Calculated properties

Compound  Space group  Case  Theory  Calculated energy gap [eV]  measured
gallium orthoarsenate (GaAsO₄)  C222₁  -  HSE06  5.50  -
LiLaMnTe₃  P6₃22  -  r2SCAN  1.67  -
MnRhAs  P6̄2m  -  PBE  0.00  -
SrMgBe₂H₈  P3̄  -  HSE06  5.34  -
Li2HgBeF6  C2  -  r2SCAN  3.99  -
beryllium carbide (Be₂C)  Fm3̄m  pressurized to 10 GPa  HSE06  1.97  -
Ac₂TiSeS₄  P2₁  -  r²SCAN+rVV10  0.45  -
NaZr2N3  Immm  -  HSE06  1.80  -
K2COS2·2H2O  P1  -  HSE06  3.84  -
CoGeTe  P2₁/c  -  r2SCAN  0.39  CoGeTe (orthorhombic, Pbca): band gap = 0.6 eV (approximate)
Li4H(NH2)3  Pmm2  -  HSE06  4.62  -
Li2PdCl6  P-31m  -  r²SCAN+rVV10  0.91  -
W₂MoReSeS₇  -  sheet  PBEsol  0.00  -
Rb₂HgO₂  I4/mmm  -  HSE06  3.47  -
Cr₂NbWO₈  P2  -  HSE06  0.00  -
LaCo₃O₆  C2/m  -  r²SCAN+U  2.80  -
α-germanium monotelluride  -  -  SCAN  0.40  band gap = 0.6 eV (distorted rock salt)
rubidium calcium chloride (RbCaCl₃)  Cmcm  -  HSE06  6.76  -
Nb₃SeI₇  P3m1  -  HSE06  1.18  -
sodium hexafluorophosphate (NaPF₆)  Fm3̄m  -  r2SCAN  8.40  -
BeZr₆I₁₂  R3̄  -  HSE06  1.39  -
ordered In₁.₅Al₀.₅O₃  R3  -  revTPSS  1.80  -
double perovskite Ba₂ScSbO₆  -  -  HSE06  5.43  band gap = 4.2 eV (powder, diffuse reflectance)
WZ indium(III) phosphide  -  -  PBEsol+D3(BJ)  0.60  InP (P63mc): band gap = 1.42 eV (nanostructure, 300 K, photoluminescence)
CaZrSe2  P63/mmc  -  HSE06  0.46  -
Li₂TaNbO₆  R3  -  GW (G0W0@PBE)  5.05  -
Li₅CuO₄  C2/m  -  HSE06  1.48  -
LiAuTe₄  P2/c  -  HSE06  0.59  -
Rb₂SiBrF₅  P4/nmm  -  QSGW  9.74  -
chalcopyrite zinc germanium nitride  -  -  HSEsol  3.13  ZnGeN2 (Pna21): band gap = 3.2 eV (powder, diffuse reflectance at room temperature)
thenardite (anhydrous sodium sulfate)  -  (010) facet, 9.8 Å thin film  PBEsol  4.49  -
CuInTe2  I-42d  -  HSE06  1.02  band gap = 0.96 eV